compound	symmetry	case	experimental value	theory	remark	result
ordered AlAs0.5P0.5	P-4m2, tetragonal	-	-	MS2	-	volume 22 Å^3/atom
VYO4	I41/amd, tetragonal	-	bulk modulus = 130 GPa (powder, high-pressure X-ray diffraction in nitrogen)	PET-OMAD-S (machine-learned potential)	-	K_0 133 GPa
Tl3ClBr2	P-6m2, hexagonal	lead substituting for thallium (next to 6 Br), ε_biaxial = -2.4%, strain plane (0001) in the ordered-cell basis, doping level 1/12	-	PBE+rVV10L	doubtful	net spin magnetization integrated over the cell 0.339 μB; max. atomic spin moment m_s 0.099 μB
A15 Cr3Si	-	-	-	DFT (r2SCAN)	-	maximum on-site magnetic moment 1.01 μB; magnetization 0.00 T; absolute spin polarisation at the Fermi level 0.0 %; magnetic energy difference ΔE = E_other − E_FM (lowest-energy other order) -8 meV per magnetic atom
ordered Hf0.8Zr0.2Se2	C2/m, monoclinic	isolated sheet, 2 monolayers	-	PBE+D3(BJ)	-	cleavage energy 0.4 J m⁻²
YOBr	R-3m, rhombohedral	-	-	vdW-DF3-opt2	-	E_form -3.1 eV/atom
Pb3IrSr	I4mm, tetragonal	-	-	DFT (r2SCAN)	-	volume 29 Å^3/atom
WIr2	C2/c	-	-	DFT (r2SCAN)	-	crystal density 21.47 g cm⁻³; atomization energy per atom 7.65 eV/atom; D(E_F) 0.894 per eV per atom